Tables give the ionization energy of arsenic (As) as 9.79 eV.

Polonium (Po)'s ionization energy is 8.42 eV.